Simulation summary

Compound, Symmetry, System, lab value, Theory, Mean atomic volume [Å3/atom]
HfZr2, P6/mmm, -, -, r2SCAN+SOC, 22.6
B4CaFe, Pbam, -, -, r²SCAN, 9.4
AlGa2N3Zr6, C2/m, -, -, HSEsol, 15.7
F10Sn3Zr, Cmcm, -, -, r2SCAN+rVV10, 14.2
AgCl6RuTl2, C2/m, -, -, r2SCAN+rVV10, 24.8
Na3Cu2FeO6, C2/m, -, -, r2SCAN+U, 10.2
CoSi2WZr, F222, -, -, GGA-PBEsol, 14.9
C12H17ClN2OS, P-1, -, -, r2SCAN+rVV10, 9.2
N3NbP, Amm2, -, -, r²SCAN, 13.8
HfN, P63/mmc, -, HfN (Fm-3m): volume = 11.53 Å³/atom (diffraction), MS-PBEl, 11.5
AgIr2PtW4, Pmm2, -, -, r²SCAN, 15.3
Bi24Sb7Se48Tc, Cm, -, -, r2SCAN+rVV10, 29.1
AuCaPt2Y2, I4mm, -, -, MS-B86bl, 22.1
Mg2CdHgZn2Te6, P2, -, -, r²SCAN, 29.1
PdSi3Y3, Imm2, -, -, r²SCAN, 21.2
Cl6CoLi2Mn, R3, -, -, r2SCAN+U, 19.8
BiLaNi2Sb, P4/nmm, -, -, r²SCAN, 21.2
MgNi4Sr2Zn5, Cmmm, -, -, PET-OMat-S (machine-learned potential), 17.4
BPTa2, P6_3/mmc, -, -, PET-OMAD-S (machine-learned potential), 13.8
rhombohedral I3Sb, -, -, volume = 42.20 Å³/atom (diffraction), r2SCAN+rVV10, 41.2
Hf2SSe4Ta2Te3, Cm, -, -, rev-vdW-DF2, 24.9
Ag2La7Pd2, Imm2, -, -, r²SCAN, 30.9
Ti2CO, I41/amd, -, -, GGA-PBEsol, 9.7
CuO2Tl, P6_3/mmc, -1.5% equibiaxial strain in (0001), -, SevenNet-l3i5 (machine-learned potential), 15.6